Computed values

Q: What does r2SCAN with spin–orbit coupling give for electrons in orthorhombic Ca₂Si (remark: The undoped crystal's own electrons and holes change the coefficient by 10 μV/K or more up to 10¹⁸ per cm³ at 600 K and up to 10¹⁹ at 900 K, and the second set's often at heavier doping and lower temperature too. Those values hang on the gap, and on giving electrons and holes the same relaxation time. r2SCAN usually makes a gap too narrow. HSE06 gives these bands a gap of 0.71 eV)?
A: The highest power factor over relaxation time (300 K) is 8.3 ×10¹⁰ W/(m K² s), the highest power factor over relaxation time (600 K) is 25 ×10¹⁰ W/(m K² s) and the highest power factor over relaxation time (900 K) is 43 ×10¹⁰ W/(m K² s).

Experiment gives Ni3Al (Pm-3m) a shear modulus of 77 GPa (γ', polycrystalline average), a Young's modulus of 201 GPa (γ', polycrystalline average), a Poisson's ratio of 0.308 (γ', polycrystalline average), a C11 of 224.3 GPa (cubic L12, single crystal) and a C12 of 148.6 GPa (cubic, single crystal).
Task: estimate the optB86b-vdW result for gamma′-Ni3Al in Pm-3m.
Answer: isotropic shear modulus 90.7 GPa, isotropic Young's modulus 235 GPa, isotropic Poisson's ratio 0.296, elastic constant C11 259 GPa, elastic constant C12 159 GPa and elastic constant C13 159 GPa

Task: estimate the PBE+D3 result for Bi₂MoO₆ in No. 14 (remark: D3 may have made this false).
Answer: formation energy -1.67 eV/atom

Q: What does HSE06+D3(BJ) give for Zr2SSe3 in P-1?
A: The calculated band gap is 1.05 eV.

Q: What does PBEsol give for Pb2HgSnSe4 in P2/m (remark: without LO-TO splitting)?
A: The highest zone-center phonon frequency is 147 cm-1.

Q: What does r2SCAN give for ZrFe₂CP in No. 63?
A: The formation energy is -0.58 eV/atom.

When ZnAs (Pbca) at ambient pressure is measured, the thermal conductivity is 2 W/(m K) (295 K, total conductivity measured at 2-400 K).
Task: estimate the r2SCAN result for ZnAs in Pbca (at 16 GPa).
Answer: lowest optical phonon at the zone centre (negative if imaginary) 47.12 cm⁻¹, mean lattice thermal conductivity at 300 K 4.960 W/(m K) and mean lattice thermal conductivity at 300 K with a single isotope of each element 4.994 W/(m K)

Task: estimate the r2SCAN result for the Sc 2p core level of rock-salt ScSe (reference: scandium, in space group 194).
Answer: binding energy from the Fermi level 399.19 eV, binding energy shift 0.89 eV, initial state part of the shift 1.37 eV and screening part of the shift -0.49 eV

Task: estimate the r2SCAN with spin–orbit coupling result for Ag2PdCl4 in Cmce (remark: The undoped crystal's own electrons and holes change the coefficient by 10 μV/K or more up to 10¹⁸ per cm³ at 900 K, and the second set's often at heavier doping and lower temperature too. Those values hang on the gap, and on giving electrons and holes the same relaxation time. r2SCAN usually makes a gap too narrow. HSE06 gives these bands a gap of 2.32 eV).
Answer: undoped conductivity over relaxation time (600 K) 0.00022 ×10¹⁸ per Ω m s and undoped conductivity over relaxation time (900 K) 0.015 ×10¹⁸ per Ω m s

Task: estimate the r2SCAN result for Hf₂PdSb₃ in No. 115.
Answer: electrons per atom (filled shells, Hf 5d) 3.1, band centre from the Fermi level (filled shells, Hf 5d) -2.39 eV, electrons per atom (filled shells, Pd 4d) 9.3, band centre from the Fermi level (filled shells, Pd 4d) -3.28 eV, electrons per atom (filled shells, Sb 5s) 1.6 and band centre from the Fermi level (filled shells, Sb 5s) -9.45 eV

Task: estimate the r2SCAN shifted to the HSE06 gap result for NaAc₂OsO₆ in No. 14.
Answer: refractive index at long wavelengths 2.13, electronic permittivity 4.52, refractive index at 589 nm 2.21, birefringence at long wavelengths 0.044, birefringence at 589 nm 0.074 and onset of direct absorption at 1 per μm 2.81 eV

Q: What does MACE-MPA-0 (machine-learned potential) give for ReCoB₂ in No. 38?
A: The lowest optical phonon at the zone centre (negative if imaginary) is 113.7 cm⁻¹.